r2SCAN with HSE06 band edges predicts that ZnGa2GeN4 (I-42m) has a p-type doping limit above the VBM of 1.76 eV and a depth of the n-type pinning level below EC of 0.28 eV.
r2SCAN+D3(BJ) gives TaCdI₄ (C2/m, No. 12) a computed band gap Eg of 0.00 eV.
r2SCAN with HSE06 band edges predicts that C_O in AgSO₃F (silver fluorosulfate) (P2₁, No. 4) (site 2a at 0.49 0.76 0.25) has a number of singly occupied orbitals in the +1 charge state of 1, a number of singly occupied orbitals in the 0 charge state of 2, a number of singly occupied orbitals in the -1 charge state of 1 and a number of singly occupied orbitals in the -2 charge state of 0.00.
r2SCAN predicts that UAl (Pmma, No. 51) has an optical absorption per unit volume of a small spherical particle in water between 400 and 700 nm of 8.9 μm²/μm³ and an optical absorption per unit volume of a small spherical particle in water between 700 and 1350 nm of 3.1 μm²/μm³.
r2SCAN predicts that GaTaF₆ (Fm3̄m, No. 225) has an energy above hull (E_hull) of 50 meV/atom, a cohesive energy Ec of 5.04 eV per atom, a D_calc of 3.26 g/cc and a heat of formation with spin-orbit effects included of -3.033 eV per atom.
r2SCAN gives Li₂ZnN₂H₂ (Pbcn, No. 60) a Zn 3d orbital occupancy per atom of 10, an occupied Zn 3d band centre relative to the VBM of -5.61 eV, a N 2p orbital occupancy per atom of 4.8, an occupied N 2p band centre relative to the VBM of -2.88 eV, a H 1s orbital occupancy per atom of 0.4 and an occupied H 1s band centre relative to the VBM of -5.64 eV.
r2SCAN predicts that the (101̄) surface of Na₂PdO₃ (C2/m, No. 12) (outermost layer O, subsurface Na₂PdO) has an energy of occupied surface states above the valence band maximum of 0.35 eV, an E_CBM − ESS (lowest unoccupied surface state) of 0.57 eV and a scalar surface stress ½ Tr f (positive if tensile) of 0.8 N/m.
r2SCAN gives Mn₂GaC MAX phase (P6₃/mmc, No. 194) a maximum on-site magnetic moment of 2.38 μ_B, a μ0M of 0.00 T, a magnitude of the spin polarization at the Fermi level of 0.00 % and an energetic preference for ferromagnetism over the lowest-lying alternative ordering of -21 meV per magnetic atom. Experiment gives Mn2GaC (P63/mmc) an ordered moment of 1.51 μB (film, 150 nm, for Mn, 300 K, neutron diffraction).
r2SCAN gives Hf₄PdZn (Cmmm, No. 65) an optical absorption per unit volume of a small spherical particle in water between 400 and 700 nm of 12 μm²/μm³ and an optical absorption per unit volume of a small spherical particle in water between 700 and 1350 nm of 5.1 μm²/μm³.
r2SCAN gives ordered Ta₀.₅Nb₀.₅As₂ (Cm, No. 8) an electronic density of states N(EF) with SO coupling of 0.07 per eV per atom.
TM predicts that Zr₂Ge (I4/mcm, No. 140) has an enthalpy of formation of -0.87 eV per atom.
r2SCAN gives K₂C₂O₄ (potassium oxalate) (Pbam, No. 55) a pressure coefficient of the band gap dE_g/dP of -43.3 meV/GPa, a computed band gap volume deformation potential of 1.53 eV, a computed hydrostatic deformation potential of the lowest direct gap (dE/d ln V) of 1.53 eV and a K of 35.4 GPa.